How well do first-principles methods describe Li (Im-3m)?

Bulk modulus: calculated: vdW-DF-cx 13 GPa; BEEF-vdW 16.2 GPa; r2SCAN+rVV10 13.1 GPa; DFT-r2SCAN 13.13 GPa; PBEsol, Reuss's bound at 300 K, on the crystal relaxed again in that 12.1 GPa; DFT-PBE 14.02 GPa; WC 13.39 GPa; DFT-PBEsol 13.59 GPa; PET-OMat, Reuss's bound at 300 K, on a structure that the potential relaxed and DFT didn't 12 GPa; rev-vdW-DF2 13.35 GPa; AM05 13.1 GPa; DFT (LDA) 15.27 GPa; optB88-vdW 13.84 GPa; r2SCAN+D4 13.1 GPa | lab: 11.8 GPa (bcc); 12.13 GPa (cubic, 298 K)
Cohesive energy: calculated: r2SCAN+rVV10 1.62 eV/atom; DFT-r2SCAN 1.58 eV/atom | lab: 159.3 kJ/mol, or 1.651 eV per atom (sublimation enthalpy); 1.67 eV per atom (sublimation energy); 1.66 eV per atom
Lattice constant a: calculated: vdW-DF3-opt2 3.417 Å; DFT-r2SCAN 3.478 Å; r2SCAN+rVV10 3.474 Å; rVV10 3.407 Å; vdW-DF2 3.393 Å; LAK 3.471 Å; DFT-PBE 3.435 Å; SCAN 3.469 Å; BEEF-vdW 3.401 Å; DFT (LDA) 3.362 Å; DFT-HSE06 3.458 Å; PBE0 3.459 Å; r2SCAN+D4 3.472 Å; RPBE 3.48 Å | lab: 3.51 Å; 3.5 Å (bcc, 298 K)
Thermal expansion at 300 K: calculated: DFT-PBEsol 39.12 10⁻⁶/K; PET-OMAD-S (machine-learned potential) 39.07 10⁻⁶/K; DFT-PBE 38.77 10⁻⁶/K | lab: 46 10⁻⁶/K (298 K); 45 10⁻⁶/K (bcc, 295 K); 47 10⁻⁶/K (bcc)
Poisson's ratio: calculated: BLYP 0.358; rev-vdW-DF2 0.33; PBEsol+D3(BJ) 0.369; DFT-PBE 0.359; DFT (LDA) 0.37; r2SCAN+D3 0.351; AM05 0.347; DFT-PBEsol 0.359; PET-OMAD-S (machine-learned potential) 0.387; WC 0.355; RPBE 0.347; DFT-r2SCAN 0.353; MACE-MPA-0 (machine-learned potential) 0.285; PBEsol+SOC 0.356 | lab: 0.36 (bcc, 298 K); 0.359 (bcc); 0.3734 (298 K, quasi-isotropic); 0.381 (acoustic pulse-echo)
Grüneisen parameter at 300 K: calculated: DFT-PBEsol 0.786; PET-OMAD-S (machine-learned potential) 0.833; DFT-PBE 0.864 | lab: 0.9 (298 K)
C11: calculated: DFT-PBE 15.04 GPa; SevenNet-0 (machine-learned potential) 20.18 GPa; r2SCAN+D4 14.3 GPa; vdW-DF-cx 13.7 GPa; optB88-vdW 14.9 GPa; PBE+D3(BJ) 16.44 GPa; DFT-r2SCAN 14.3 GPa; PW91 13.71 GPa; DFT (LDA) 15.96 GPa; r2SCAN+D3 15 GPa; AM05 12.39 GPa; PET-OMat-S (machine-learned potential) 13.96 GPa; DFT-PBEsol 14.57 GPa; r2SCAN+D3(BJ) 15.01 GPa | lab: 13.5 GPa (cubic, single crystal, 298 K, adiabatic); 13.4 GPa (single crystal); 13.42 GPa (bcc, single crystal, 298 K); 13.1 GPa (single crystal, 300 K, adiabatic)
Heat capacity at 300 K: calculated: DFT-PBEsol 23.48 J/(K mol Li); DFT-PBE 23.67 J/(K mol Li); PET-OMAD-S (machine-learned potential) 23.41 J/(K mol Li) | lab: 5.66 cal/(mol K) (heat capacity, bcc, 293 K)
Band gap: calculated: GW (G₀W₀@PBE) 0.00 eV; DFT-r2SCAN 0.00 eV; PBE+D3(BJ) 0.00 eV; DFT-PBEsol 0.00 eV; DFT (LDA) 0.00 eV; PBEsol+D3(BJ) 0.00 eV; rSCAN 0.00 eV; PW91 0.00 eV; AM05 0.00 eV; HISS 0.00 eV; MS2 0.00 eV; DFT-PBE 0.00 eV; LDA (VWN) 0.00 eV; DFT-HSE06 0.00 eV | lab: 0 eV (bcc, a metal, no gap)
Density: calculated: DFT-PBEsol 0.57 g/cm³; DFT-r2SCAN 0.55 g/cm³; DFT-PBE 0.567 g/cm³ | lab: 0.53 g/cm³ (bcc, 298 K); 0.5326 g/cm³ (single crystal, 298 K)